Computed values

- (111)-oriented silicon with a mixed monolayer (⅓ OH, ⅔ H) under an applied strain of +2%: GGA-PBEsol grafting energy -0.154 eV per site
- trigonal AlAsIn<sub>2</sub>P<sub>2</sub> in #156, using the Ga<sub>2</sub>AlP<sub>2</sub>As cell parameters: GGA-PBEsol mean distance to the nearest neighbour 2.346 Å, mean distance from the In site to its 4 nearest neighbours 2.420 Å
- hexagonal N<sub>2</sub>TiZr in #187, using the HfZrN<sub>2</sub> cell parameters: GGA-PBEsol resistivity from phonons at 300 K (in the basal plane) 40.74 μΩ cm, resistivity from phonons at 300 K (along c) 15.72 μΩ cm, electron-phonon coupling constant λ 0.411, electrons' mean free path at 300 K 6.203 nm
- body-centered tetragonal indium: r²SCAN density of states within about 0.2 eV of the Fermi level 0.424 states/eV per atom, mean Fermi velocity 15.78 10⁵ m/s, Drude plasma energy (mean over directions) 10.85 eV, Drude plasma energy (in the basal plane) 11.06 eV, Drude plasma energy (along c) 10.42 eV, resistivity times mean free path, ρλ (mean over directions) 7.049 10⁻¹⁶ Ω m²; vs measured: plasma energy 10.9 eV (unrestricted Drude plus two-Lorentz fit)